DFT results

## monoclinic In2La2Mg (space group C2/m)
r2SCAN results
atomic volume: 30.4 Å3/atom

## tetragonal MnO6SeSr2 (space group I4/m)
PBEsol results
remark: not the ground state
atomic volume: 11.7 Å3/atom

## PrNi5 (space group P6/mmm), +2.4% biaxial strain in the (0001) plane
PBEsol results
atomic volume: 13.4 Å3/atom
lab value: unstrained PrNi5 (P6/mmm): volume = 14.12 Å³/atom (diffraction)

## orthorhombic As3Ga3InSb (space group Amm2), under 1 GPa
SevenNet-l3i5 (machine-learned potential) results
atomic volume: 26.1 Å3/atom

## orthorhombic indium oxide (In2O3) (space group Pbcn), +1.5% equibiaxial strain in (001)
MACE-MPA-0 (machine-learned potential) results
atomic volume: 13.0 Å3/atom
lab value: unstrained In2O3 (R-3c): volume = 12.61 Å³/atom (diffraction)

## hexagonal PdSb3Zr5 (space group P6_3/mcm)
r2SCAN results
atomic volume: 21.2 Å3/atom

## tetragonal Fe2Ir6Zn (space group P4_2/mnm)
r2SCAN results
atomic volume: 13.8 Å3/atom

## trigonal CSi3Sn4 (space group P3m1), +1.5% equibiaxial strain in (0001)
PBEsol results
atomic volume: 24.7 Å3/atom